Sr2Mn12As7 (P-6) / r2SCAN meta-GGA / μ0M 0.025 T / Fermi-level spin polarization 8 %
orthorhombic BaSrZnSe3 (Pnma, No. 62) / r2SCAN+rVV10 / E above hull 27 meV/atom / E_coh per atom 4.18 eV atom⁻¹ / ρ_calc 5.20 g/cm^3
trigonal InGa2Al3P6 (P3m1, No. 156), V_P⁰ center (next to 3 Al and 1 Ga), pure-element reservoirs, 48-atom supercell / HSE06 hybrid DFT (remark: doubtful: it includes the strain energy of another functional's geometry) / formation energy E_f 4.36 eV
Ni2AuZn3 (P4/mmm) / r2SCAN meta-GGA / shear modulus 40.7 GPa / E 112 GPa / Poisson's ratio (μ) 0.38 / ρ_calc 10.9 g/cm^3 / modulus of hydrostatic compression 152 GPa / universal elastic anisotropy (AU) 2.2
monoclinic C2H12F5N6Sb (C2/m, No. 12) / r2SCAN+rVV10 / n(N 2p) per atom summed over filled states 4.2 / VBM-referenced center of mass of the occupied N 2p partial DOS -4.93 eV / n(H 1s) per atom summed over filled states 0.5 / VBM-referenced center of mass of the occupied H 1s partial DOS -7.38 eV / n(F 2p) per atom summed over filled states 5.6 / VBM-referenced center of mass of the occupied F 2p partial DOS -3.15 eV
monoclinic K2TeSe4 (C2/m, No. 12) / r2SCAN+rVV10 / volume 29.6 Å^3/atom
orthorhombic K4P3 (Cmcm, No. 63) / r2SCAN+SOC (remark: The undoped crystal's own electrons and holes change the coefficient by 10 μV/K or more up to 10²¹ per cm³ at 300 K, up to 10²¹ at 600 K and up to 10²¹ at 900 K, and the second set's often at heavier doping and lower temperature too. Those values, of which some even have their sign reversed, hang on the overlap, and on giving electrons and holes the same relaxation time. r2SCAN can close a real gap. HSE06 gives these bands no gap) / Seebeck tensor component Saa at 300 K without doping -4 uV/K / Seebeck tensor component Saa at 600 K without doping -8 uV/K / Seebeck tensor component Saa at 900 K without doping -11 uV/K / undoped b-axis Seebeck coefficient at 300 K -26 uV/K / undoped b-axis Seebeck coefficient at 600 K -53 uV/K
NbSeS (R3m) / r2SCAN+rVV10 / B/G ratio 1.59 / P-wave velocity VP 4.07 km/s / speed of sound (transverse waves) 2.38 km/s / vm 2.64 km/s / Debye temperature (ΘD) 285 K / κL,min 0.65 W/mK [expt.: NbSeS (alloy, P63/mmc): Debye temperature 236 K (calorimetric, T^3 term of the normal-state low-temperature heat capacity)]
tetragonal MgHgZn2Se4 (I-42m, No. 121), V_Zn center / r2SCAN+rVV10 with HSE06 band edges (remark: further charges may be stable) / charge-state transition level (0/2+) referenced to the VBM 0.30 eV / charge-state transition level (0/2+) under the CBM 1.68 eV / charge-state transition level (2-/1-) referenced to the VBM 0.89 eV / charge-state transition level (2-/1-) under the CBM 1.09 eV
cubic ZrRu(100) on a triclinic HZO(001) [baddeleyite (001)] substrate / r2SCAN+rVV10 (remark: this method failed a lab check: work of separation) / work of separation (WoS) 2.49 J/m2
tetragonal VMoFe2 (P4/mmm, No. 123) / r2SCAN meta-GGA / density of electronic states at εF 0.63 per eV per atom
hexagonal ScMgIn (P-62m, No. 189) / r2SCAN meta-GGA / optical dielectric constant (real part, 633 nm) -7.1 / ε2 at 633 nm 24